DFT results

| Crystal | Space group | System | Theory | Remark | Result | experiment |
|---|---|---|---|---|---|---|
| gamma-TeO2 | P212121 | F on O's site, site 4a at 0.17 0.25 0.22, in the growth that favours it most | r2SCAN with HSE06 band edges | - | energy of formation for net charge +1 with the electron chemical potential at the VBM -1.77 eV; energy of formation for net charge 0 with the electron chemical potential at the VBM 1.27 eV; energy of formation for net charge -1 with the electron chemical potential at the VBM 3.73 eV | - |
| Sr2GaNbO6 | I4/m | missing oxygen atom (VO), site 4e at 0 0 0.25 | r2SCAN with HSE06 band edges | further charges may be stable | free-to-bound emission linewidth at room temperature (hole capture in charge state 0) 0.75 eV | - |
| Y2MgIn9 | P4/mmm | - | r²SCAN | - | average Bader volume of Y 17.4 Å3; average Bader volume of Mg 7.8 Å3; average Bader volume of In 27.9 Å3 | - |
| La3Ni2Ge4 | C2/m | - | r²SCAN | metallic, and in good metals electrons carry most of the heat | B/G 1.88; v_l 4.62 km s⁻¹; transverse wave speed c_T 2.57 km s⁻¹; average speed of sound 2.87 km s⁻¹; characteristic Debye temperature Θ 304 K; minimal lattice thermal conductivity (k_min) 0.69 W m-1 K-1 | - |
| tolovkite (IrSbS) | - | (110) face, outermost layer S, subsurface Ir, from the bulk band edges | r²SCAN | - | valence band maximum below the vacuum level 5.54 eV | - |
| ScV(PO4)2 | C2/m | at 600 K | r2SCAN+U | - | phonon thermal conductivity (κ_ph) 6.0 W m-1 K-1; monoisotopic lattice thermal conductivity 6.0 W m-1 K-1; lattice thermal conductivity at a grain size of 100 nm 4.8 W m-1 K-1; lattice contribution to the thermal diffusivity 1.9 mm²/s; volumetric heat capacity at constant volume 3.18 MJ/(m³ K); heat-capacity-weighted anharmonic phonon linewidth as a percentage of frequency 2.8 | - |
| BaHgBe2F8 | C2/m | - | r²SCAN | - | electron effective mass m_n* (density of states) 1.1 m0; CB effective density of states at room temperature 3.1e+19 cm⁻³; energy separation to the next conduction band 3.38 eV; m_h 13 m0; valence-band density-of-states effective mass 20 m0; N_V (300 K) 2.2e+21 cm⁻³ | - |
| glassy P10Se90 | - | - | r2SCAN with HSE06's shift | a learned potential made the glass | n at 1550 nm 2.713 | - |
| PtNi2Si4 | R-3m | (11-20) face, 5.5 Å film | LDA | - | calculated electronic band gap 0.00 eV | - |
| C15H13N3 | P-1 | - | r2SCAN+rVV10 | - | energy separation between the two highest valence bands 0.00 eV | - |
| BaNi2(AsO4)2 | R-3 | at 600 K | r2SCAN+U | - | phononic part of the thermal conductivity for heat flow along the crystallographic a axis 2.4 W m-1 K-1; LTC along the b-axis 2.4 W m-1 K-1; lattice thermal conductivity along [001] 1.1 W m-1 K-1 | - |
| Ta5Ru6Ge | Immm | - | r²SCAN | - | plasma frequency 3.20 eV; rms Fermi velocity ⟨v_F²⟩^(1/2) 2.72 ×10⁵ m/s; ρ·λ 14.4 ×10⁻¹⁶ Ω m²; minimum plasma frequency 2.70 eV; largest principal plasma frequency 3.92 eV; resistivity–mean free path product along the best axis 10.0 ×10⁻¹⁶ Ω m² | - |
| Ta2Nb3B6 | Cmmm | - | r²SCAN | - | V/N 10.7 Å³ per atom | - |
| ordered Cd0.8Hg0.2Se0.2Te0.8 | I-4 | +2.4% uniaxial strain along [110], other dimensions held | PET-MAD-S 1.6 (machine-learned potential) | without LO-TO splitting | highest phonon wavenumber at q = 0 (without LO–TO splitting) 158 cm⁻¹ | - |
| CsK2TeF | P4/mmm | - | r2SCAN+rVV10 shifted to the HSE06 gap | - | static refractive index n(0) 1.93; high-frequency dielectric constant 3.73; n(589 nm) 2.04; Δn (long-wavelength limit) 0.021; birefringence at 589 nm 0.037; Abbe number 11 | - |
| Hf4Zr2FeAs2 | Amm2 | - | MS0 | - | calculated electronic band gap 0.00 eV | - |
| TiV2C2 | R-3m | - | r²SCAN | - | lightness (L*) 77; CIELAB a* 2; CIE 1976 b* coordinate -2; chroma C* 3 | - |
| TiFeRuRh | F-43m | - | r²SCAN | - | interband part of Im ε(ω) at a photon energy of 0.5 eV 42; interband part of Im ε(ω) at a photon energy of 0.75 eV 41; interband part of Im ε(ω) at a photon energy of 1 eV 38; interband part of Im ε(ω) at a photon energy of 1.25 eV 31; interband part of Im ε(ω) at a photon energy of 1.5 eV 29; interband part of Im ε(ω) at a photon energy of 2 eV 37 | - |
| LaYTe3 | Cmcm | missing lanthanum atom (VLa) | r2SCAN+rVV10 with HSE06 band edges | further charges may be stable | number of singly occupied orbitals in the -1 charge state 0.00; number of singly occupied orbitals in the -2 charge state 1; number of singly occupied orbitals in the -3 charge state 0.00 | - |
| CaCoB14 | Imma | - | HSE06 | - | calculated lowest direct bandgap 1.69 eV | - |
| La2MnFeSi4 | Amm2 | - | r²SCAN | - | average Bader charge of La 1.45 e; average Bader charge of Mn 0.35 e; average Bader charge of Fe -0.09 e; average Bader charge of Si -0.79 e | - |
| K2TlPO4 | Imm2 | - | HSE06+BSE | - | binding energy of the lowest zero-momentum exciton 0.951 eV; spectral position of the lowest-energy bright exciton 4.107 eV; BSE refractive index at 589 nm 1.937 | - |
| Lu5Si3C | P63/mcm | - | r²SCAN | - | D(E_F) 0.59 per eV per atom | - |
| β-Be3N2 | - | - | GGA-PBEsol | - | calculated minimum vertical band gap 4.598 eV | Be3N2 (Ia-3): band gap = 3.8 eV (film, ellipsometry) |